Computed values

At the r²SCAN level, Sr2RuSbO6 (space group P21/c) shows a calculated VBM–CBM gap of 0.6 eV. At the HSE level, CuAu-ordered InGaP2 (space group P-4m2) (-1% uniaxial strain along [001]) shows a calculated VBM–CBM gap of 1.8 eV. When unstrained InGaP2 (alloy, F-43m) is measured, the band gap is 1.9 eV (295 K). At the HSE level, Sr2Cu2O5 (space group No. 55) shows a calculated VBM–CBM gap of 0.3 eV. According to r²SCAN, the (010) surface of InAlPAs (space group Cm) (10.2 Å film) has a calculated VBM–CBM gap of 1.3 eV. At the HSE level, C15H9ClO2 (space group No. 2) shows a calculated VBM–CBM gap of 3.2 eV. At the HSE level, Ba5MnN5 (space group No. 12) shows a calculated VBM–CBM gap of 0.6 eV. According to HSE, C10H12N2O6S2 (space group No. 14) has a calculated VBM–CBM gap of 3.6 eV. According to r2SCAN-L, Hf2PdSi2 (space group No. 71) (at 3 gigapascals) has a calculated VBM–CBM gap of 0.0 eV.